## PtSeO4 (space group I-4), on the lattice of PtSO4
B1WC results
calculated smallest direct gap: 3.042 eV

## Pb3ZnSSe3 (space group Cm, no. 8), keeping the Pb3CdSSe3 lattice
HISS results
calculated smallest direct gap: 1.296 eV

## AlTe (space group R-3m, no. 166)
HSE06+D3(BJ) results
calculated smallest direct gap: 2.242 eV

## C5H4N2O3Te2 (space group P-1, no. 2)
HSE06+D3(BJ) results
calculated smallest direct gap: 2.750 eV

## MgZnO2 (space group R3m, no. 160), biaxially strained by +2% in the (0001) plane, cell otherwise fixed
HSE06@PBE results
calculated smallest direct gap: 3.329 eV
expt.: MgZnO2 (alloy, P63mc): band gap = 4.5 eV (film)

## Cd3Be2Se4Te (space group Imm2, no. 44)
DFT-HSE06 results
calculated smallest direct gap: 1.588 eV

## ThOsH6 (space group R-3m, no. 166), biaxially strained by +3% in the (10-10) plane, cell otherwise fixed
DFT-HSE06 results
calculated smallest direct gap: 3.603 eV

## Na2Au2Se3S (space group Amm2, no. 38)
optB88-vdW results
calculated smallest direct gap: 0.847 eV

## KTlCu4Nb2S8 (space group Pm, no. 6), -1% (100) biaxial strain
DFT-HSE06 results
calculated smallest direct gap: 2.501 eV

## ZnAlPS (space group R3m, no. 160), -1% (10-10) biaxial strain
DFT-r2SCAN results
calculated smallest direct gap: 2.613 eV

## ZrS2 (space group R-3m, no. 166), +1.5% (0001) biaxial strain
HSE06+D3(BJ) results
calculated smallest direct gap: 2.351 eV

## Ca4AsP11 (space group P1, no. 1), +2% (100) biaxial strain
DFT-HSE06 results
calculated smallest direct gap: 1.892 eV

## CsRbH2Cl4 (space group I422, no. 97), (100) facet, 7.2 Å thick
HISS+SOC results
calculated smallest direct gap: 7.025 eV

## SnSi5C6 (space group Pmm2, no. 25)
DFT-HSE06 results
calculated smallest direct gap: 1.815 eV

## PbSnS2 (space group Amm2, no. 38), -1% (001) biaxial strain
GW (G0W0@r2SCAN) results
remark: doubtful: the k-points may have missed a band edge, or a crossing of bands
calculated smallest direct gap: 1.427 eV

## TiRhAs, (110) film, about 8 Å thick (on the ordered crystal's own axes)
DFT-PBEsol results
remark: doubtful: the gap is so narrow that the bands may be crossed or inverted
calculated smallest direct gap: 0.131 eV

## BeCu2SnSeS3 (space group P1, no. 1), external pressure of 5 GPa
DFT-HSE06 results
calculated smallest direct gap: 1.831 eV

## BeTe (space group P4/nmm, no. 129)
AK13 results
calculated smallest direct gap: 2.155 eV
expt.: BeTe (zinc blende, F-43m): smallest direct gap = 4.1 eV (300 K, optical reflection)

## BeHgCdTe3 (space group Imm2, no. 44), keeping the BeHgZnTe3 lattice
GAM results
calculated smallest direct gap: 0.624 eV

## CdHgZn2Te4 (space group P-42m, no. 111)
PBEsol+U results
calculated smallest direct gap: 0.451 eV

## Rb2PdF3Cl (space group Amm2, no. 38), (110) facet, 3.5 Å thick
DFT-HSE06 results
calculated smallest direct gap: 4.304 eV

## MgHg2WN4 (space group I-42m, no. 121)
DFT-PBEsol results
calculated smallest direct gap: 1.098 eV

## Sn2ClF5 (space group I4mm, no. 107)
DFT (LDA) results
calculated smallest direct gap: 2.881 eV

## RbCuTe (space group P63/mmc), on the lattice of KCuTe
DFT (LDA) results
calculated smallest direct gap: 0.565 eV